Computed values

RbCeAgS3 (Cmcm, #63)
functional: r2SCAN+rVV10
electric field gradient Vzz at Ce: 7.73 ×10²¹ V/m²
EFG asymmetry parameter η at the Ce site: 0.91

Tl2PbI3Cl (Cm, #8)
functional: AM05
remark: doubtful
mh* (harmonic average over directions): 1.297 m_0

HP1-SiS2 (P21/c)
functional: rev-vdW-DF2
mean atomic volume: 22.6 Å³ per atom
measured: SiS2 (I-42d): volume = 21.34 Å³/atom (diffraction)

rock-salt BaTe (Fm-3m), interstitial H, in the growth that favours it most
functional: r2SCAN+rVV10 with HSE06 band edges
E_form (EF at midgap): 1.95 eV